Simulation summary

Compound  Space group  measured  Method  Cell volume per atom [Å³/atom]
Y4NiPt3 intermetallic  Pm, No. 6  -  DFT-r2SCAN  21.6
Co4Mn19S14 (cobalt manganese sulfide)  Amm2, No. 38  -  DFT-r2SCAN  19.1
Br2FY  Immm, No. 71  -  rVV10  28.4
BaAgSb (barium silver antimonide)  P63/mmc, No. 194  volume 30.99 Å³/atom (diffraction)  PBEsol+D3(BJ)  28.8
kalsilite (AlKO4Si)  P63, No. 173  volume 14.32 Å³/atom (diffraction)  DFT-r2SCAN  14.4
Ga2Te3  I-42d  -  r2SCAN+rVV10  30.9
PuGa2 intermetallic  P6/mmm, No. 191  -  DFT-PBEsol  19.3
TaMo7 intermetallic  P4/mmm, No. 123  -  MACE-MPA-0 (machine-learned potential)  16.0